{"formula": "hcp Hf", "sg": "P63/mmc", "xc": "r²SCAN", "remark": "metallic, and in good metals electrons carry most of the heat", "κe (Wiedemann–Franz, 300 K) [W/m-K]": 26, "ratio of bulk modulus to shear modulus": 1.79, "longitudinal acoustic velocity [km/s]": 3.82, "shear sound velocity [km/s]": 2.16, "average speed of sound [km/s]": 2.40, "θ_Debye [K]": 254, "minimal lattice thermal conductivity (k_min) [W/m-K]": 0.57, "measured": "longitudinal speed of sound 3671 m/s, or 3.671 km/s, transverse speed of sound 2000 m/s (hcp), Debye temperature 252 K (compiled low-temperature limit)"}
{"formula": "Nb2W4Mo3", "sg": "P-3m1", "xc": "r²SCAN", "remark": "metallic, and in good metals electrons carry most of the heat", "κe (Wiedemann–Franz, 300 K) [W/m-K]": 140, "ratio of bulk modulus to shear modulus": 2.23, "longitudinal acoustic velocity [km/s]": 5.60, "shear sound velocity [km/s]": 2.96, "average speed of sound [km/s]": 3.31, "θ_Debye [K]": 390, "minimal lattice thermal conductivity (k_min) [W/m-K]": 1.0}
{"formula": "GaNb", "sg": "No. 63", "xc": "r²SCAN", "remark": "metallic, and in good metals electrons carry most of the heat", "κe (Wiedemann–Franz, 300 K) [W/m-K]": 33, "ratio of bulk modulus to shear modulus": 2.14, "longitudinal acoustic velocity [km/s]": 5.77, "shear sound velocity [km/s]": 3.09, "average speed of sound [km/s]": 3.46, "θ_Debye [K]": 404, "minimal lattice thermal conductivity (k_min) [W/m-K]": 1.0}
{"formula": "AlCo4Mn3", "sg": "No. 139", "xc": "r²SCAN", "remark": "metallic, and in good metals electrons carry most of the heat", "electronic thermal conductivity at 300 K from the Wiedemann–Franz law (PBEsol) [W/m-K]": 20, "ratio of bulk modulus to shear modulus": 1.60, "longitudinal acoustic velocity [km/s]": 6.89, "shear sound velocity [km/s]": 4.02, "average speed of sound [km/s]": 4.46, "θ_Debye [K]": 590, "minimal lattice thermal conductivity (k_min) [W/m-K]": 1.6}
{"formula": "Y2BC2", "sg": "No. 139", "xc": "r²SCAN", "remark": "metallic, and in good metals electrons carry most of the heat", "κe (Wiedemann–Franz, 300 K) [W/m-K]": 25, "ratio of bulk modulus to shear modulus": 2.90, "longitudinal acoustic velocity [km/s]": 6.03, "shear sound velocity [km/s]": 2.93, "average speed of sound [km/s]": 3.29, "θ_Debye [K]": 402, "minimal lattice thermal conductivity (k_min) [W/m-K]": 1.1}
{"formula": "Ca2Rh2Al", "sg": "Immm", "xc": "r²SCAN", "remark": "metallic, and in good metals electrons carry most of the heat", "κe (Wiedemann–Franz, 300 K) [W/m-K]": 58, "ratio of bulk modulus to shear modulus": 2.38, "longitudinal acoustic velocity [km/s]": 4.97, "shear sound velocity [km/s]": 2.58, "average speed of sound [km/s]": 2.89, "θ_Debye [K]": 314, "minimal lattice thermal conductivity (k_min) [W/m-K]": 0.75}
{"formula": "Pd2YSi", "sg": "No. 62", "xc": "r²SCAN", "remark": "metallic, and in good metals electrons carry most of the heat", "κe (Wiedemann–Franz, 300 K) [W/m-K]": 11, "ratio of bulk modulus to shear modulus": 2.62, "longitudinal acoustic velocity [km/s]": 5.12, "shear sound velocity [km/s]": 2.58, "average speed of sound [km/s]": 2.89, "θ_Debye [K]": 331, "minimal lattice thermal conductivity (k_min) [W/m-K]": 0.85}
{"formula": "BaAgInGa2", "sg": "Imm2", "xc": "r²SCAN", "remark": "metallic, and in good metals electrons carry most of the heat", "κe (Wiedemann–Franz, 300 K) [W/m-K]": 36, "ratio of bulk modulus to shear modulus": 1.90, "longitudinal acoustic velocity [km/s]": 3.61, "shear sound velocity [km/s]": 2.01, "average speed of sound [km/s]": 2.24, "θ_Debye [K]": 229, "minimal lattice thermal conductivity (k_min) [W/m-K]": 0.50}